First-principles data

We ran r2SCAN+rVV10 on C10H20N2NiS4 (space group P21/c) and found that its E_above_hull is 110 meV/atom, its cohesive energy is 4.22 eV atom⁻¹ and its mass density is 1.56 g cm⁻³. We ran r2SCAN on BaTa$_{2}$Nb$_{2}$O$_{6}$ (space group #123) and found that its D(E$_{F}$) is 0.18 per eV per atom. When Ag3MoO3F3 (space group R3) is calculated with r2SCAN, the E_above_hull is 0.0 meV/atom, the cohesive energy is 4.12 eV atom⁻¹ and the mass density is 6.28 g cm⁻³. When a sheet of LiH2N (space group C2/c) (3 layers) is calculated with LDA, the surface EA is 1.96 eV. We ran r2SCAN on Mg$_{3}$ZnAl (space group #12) and found that its zinc 3d density of states at the Fermi energy per eV per zinc atom is 0.006 and its aluminum 3p density of states at the Fermi energy per eV per aluminum atom is 0.42. We ran r2SCAN+rVV10 shifted to the HSE06 gap on Tl$_{2}$PrBiS$_{4}$ (space group #10) and found that its refractive index in the long-wavelength limit is 3.03, its high-frequency dielectric constant is 9.21, its refractive index at a wavelength of 589 nm is 3.59, its double refraction at long wavelengths is 0.054, its birefringence (λ = 589 nm) is 0.150 and its threshold energy for direct absorption of 1 per micrometer is 1.96 eV. We ran r2SCAN on Eu$_{2}$Be$_{2}$GeO$_{7}$ (space group #113) and found that its calculated minimum direct band gap is 0.69 eV. We ran r2SCAN+rVV10 on Cd$_{2}$Zn$_{2}$TeSe$_{3}$ (30$\bar{1}$) (space group #5) (terminated by Cd$_{2}$Zn$_{2}$TeSe$_{3}$ over Cd$_{2}$Zn$_{2}$TeSe$_{3}$, from the bulk band edges) and found that its surface EA is 4.49 eV. We ran r2SCAN on YTi2Ga4 (space group I4/mmm) and found that its average Y Bader charge is 1.58 e, its average Ti Bader charge is 1.03 e and its average Ga Bader charge is -0.91 e. We ran HSE06 on YVW$_{2}$O$_{8}$ (space group #13) and found that its size of the largest magnetic moment inside any vanadium atomic sphere is 1.62 μB and its size of the largest magnetic moment inside any tungsten atomic sphere is 0.40 μB. When Bi₂SSeTe (space group P2₁/m) is calculated with HSE06+D3(BJ) (remark: doubtful: it includes the strain energy of another functional's geometry), the formation energy per atom is -0.35 eV atom⁻¹. When Bi$_{3}$SbSe$_{2}$Te$_{4}$ (space group #160) (+1.5% uniaxial strain along [1-100]) is calculated with r2SCAN+D3(BJ), the lowest zone-centre optic mode frequency (negative when imaginary) is 15.84 1/cm. When Y$_{2}$CoRu$_{3}$ (space group #166) is calculated with r2SCAN, the ρλ figure of merit along the worst transport axis is 27.9 ×10⁻¹⁶ Ω m² and the current spin polarization is 3 %. We ran r2SCAN on Ga 2p core electrons in Ti$_{2}$GaC MAX phase (space group #194) (reference: gallium, in space group 64) and found that its binding energy E$_{B}$ (E$_{F}$ = 0) is 1115.69 eV, its XPS binding energy shift is -0.71 eV, its initial-state BE shift is -0.74 eV and its screening contribution to ΔE$_{B}$ is 0.03 eV. We ran r2SCAN on Sr$_{2}$Ca$_{5}$Mg (space group #139) and found that its cell volume per atom is 43.1 Å³ per atom. We ran r2SCAN on SrTi3O7 (space group Cm) and found that its K$_{0}$ is 153 GPa. When a Sn$_\text{Bi}$ center in gamma-BiB$_{3}$O$_{6}$ is calculated with r2SCAN with HSE06 band edges, the number of unpaired electrons in the +1 charge state is 0.00, the number of unpaired electrons in the 0 charge state is 1 and the number of unpaired electrons in the -1 charge state is 0.00. We ran r2SCAN+rVV10 with HSE06 band edges on a v$_\text{Te}$ center in GaAlTe$_{2}$ (space group #187) (site 2i at 2/3 1/3 0.14) (remark: further charges may be stable) and found that its zero-phonon line (ZPL) for electron capture at q = 0 is 0.63 eV, its relaxation energy E$_{rel}$ (electron capture, initial charge 0) is 0.34 eV, its average phonon energy for electron capture in charge state 0 is 12 meV, its lower limit of the Huang-Rhys parameter for electron capture at q = 0 is 28.5 and its classical activation energy for non-radiative electron capture by a centre of charge 0 is 0.06 eV. When Mg$_{4}$HfSiO$_{8}$ (space group #216) is calculated with r2SCAN, the lowest zone-centre optic mode frequency (negative when imaginary) is 152.5 1/cm, the directionally averaged lattice thermal conductivity κ$_{L}$ at 300 K is 8.003 W/m-K and the directionally averaged lattice thermal conductivity at 300 K without isotope scattering is 8.070 W/m-K. We ran r2SCAN on Mn$_{3}$Ga$_{4}$ (space group #12) and found that its max. atomic-sphere spin moment m$_{s}$ is 3.47 μB. We ran r2SCAN on NiCuGa$_{4}$ (space group #140) and found that its mass density is 7.62 g cm⁻³, its signed distance to the hull of all other phases (positive above) is 72 meV/atom, its cohesive energy is 3.48 eV atom⁻¹ and its total density of states (TDOS) at E$_{F}$ is 0.43 per eV per atom. When HfTa4W (space group C2/m) is calculated with r2SCAN, the ħω_p is 6.01 eV, the root-mean-square Fermi velocity is 4.63 ×10⁵ m/s, the λ × ρ$_{0}$ is 6.71 ×10⁻¹⁶ Ω m², the smallest principal plasma frequency is 5.12 eV, the ħω_p (max) is 7.11 eV and the ρλ product along the best axis is 4.77 ×10⁻¹⁶ Ω m². We ran r2SCAN+U on CuMnO2 (space group C2/m) and found that its max. atomic moment is 3.36 μB, its spontaneous magnetization is 0.00 T and its energy by which FM order is favored over the best competing order is -31 meV per magnetic atom. As measured, it has an ordered moment of 3.03 μB (for Mn, 4 K, neutron powder diffraction). When BaTl2 (space group P63/mmc) is calculated with r2SCAN+SOC (remark: The undoped crystal's own electrons and holes change the coefficient by 10 μV/K or more up to 10²⁰ per cm³ at 300 K, up to 10²⁰ at 600 K and up to 10²¹ at 900 K, and the second set's often at heavier doping and lower temperature too. Those values, of which some even have their sign reversed, hang on the overlap, and on giving electrons and holes the same relaxation time. r2SCAN can close a real gap. HSE06 gives these bands no gap), the σ$_{a}$/τ (undoped, 300 K) is 39 ×10¹⁸ per Ω m s, the σ$_{a}$/τ (undoped, 600 K) is 46 ×10¹⁸ per Ω m s, the σ$_{a}$/τ (undoped, 900 K) is 53 ×10¹⁸ per Ω m s, the σ$_{c}$/τ (undoped, 300 K) is 23 ×10¹⁸ per Ω m s, the σ$_{c}$/τ (undoped, 600 K) is 31 ×10¹⁸ per Ω m s and the σ$_{c}$/τ (undoped, 900 K) is 40 ×10¹⁸ per Ω m s. We ran r2SCAN on Pd$_{2}$PtZn$_{5}$ (space group #139) and found that its shortest Pd–Zn bond length is 2.63 Å, its shortest Pt–Zn bond length is 2.70 Å and its smallest zinc–zinc separation d$_{min}$ is 2.70 Å. We ran r2SCAN on SrPd$_{4}$O$_{8}$ (space group #166) (at 600 K) and found that its κ$_{L}$,a is 5.6 W/m-K, its lattice contribution to the b-axis thermal conductivity is 5.6 W/m-K and its c-axis lattice thermal conductivity is 1.8 W/m-K. When BaZnIn3 (space group I4mm) is calculated with r2SCAN, the modulus of rigidity (G) is 25.2 GPa, the Young's modulus (Y) is 63.4 GPa, the Poisson coefficient is 0.26, the mass density is 6.63 g cm⁻³, the bulk modulus of elasticity is 43.3 GPa and the universal anisotropy index A^U is 0.51. We ran r2SCAN+rVV10 on a-Si$_{37}$Te$_{40}$Se$_{23}$ (remark: a learned potential made the glass; this method failed its lab check; its conductivities tend to be low) and found that its κ$_{AF}$(100 K) is 0.115 W/m-K, its κ$_{AF}$(150 K) is 0.124 W/m-K, its κ$_{AF}$(200 K) is 0.129 W/m-K, its κ$_{AF}$(250 K) is 0.132 W/m-K, its κ$_{AF}$(400 K) is 0.136 W/m-K and its κ$_{AF}$(500 K) is 0.137 W/m-K. When C$_{16}$H$_{12}$Cl$_{2}$N$_{4}$Zn (space group #2) is calculated with r2SCAN+rVV10, the occupation n_3d per Zn atom is 10, the centroid of the occupied Zn 3d PDOS (E$_{VBM}$ = 0) is -5.11 eV, the occupation n_2p per C atom is 2.8, the centroid of the occupied C 2p PDOS (E$_{VBM}$ = 0) is -4.86 eV, the occupation n_2p per N atom is 3.6 and the centroid of the occupied N 2p PDOS (E$_{VBM}$ = 0) is -4.32 eV. When a-(Al$_{2}$O$_{3}$)$_{0.379}$(GeO$_{2}$)$_{0.552}$(SiO$_{2}$)$_{0.069}$ is calculated with r2SCAN+rVV10 (remark: a learned potential made the glass), the ρ is 3.79 g cm⁻³. When S vacancy in Ca2SiS4 (space group Pnma) (site 8d at 0.17 0.54 0.27, in the growth that favours it most) is calculated with r2SCAN with HSE06 band edges (remark: further charges may be stable), the E$_{form}$ at the VBM (q = +2) is -1.15 eV, the E$_{form}$ at the VBM (q = +1) is 0.35 eV and the E$_{form}$ at the VBM (q = 0) is 2.19 eV. We ran r2SCAN on Cs3Rb3TeSe5 (space group P31m) (1 + 1 superlattice) and found that its lowest photon energy hν with α ≥ 10 μm⁻¹ is 3.340 eV, its reflectance (589 nm) is 12.21 %, its refractive index at a wavelength of 589 nm is 2.074, its imaginary refractive index (589 nm) is 0.019, its refractive index at a wavelength of 193 nm is 1.265 and its imaginary refractive index (193 nm) is 1.105.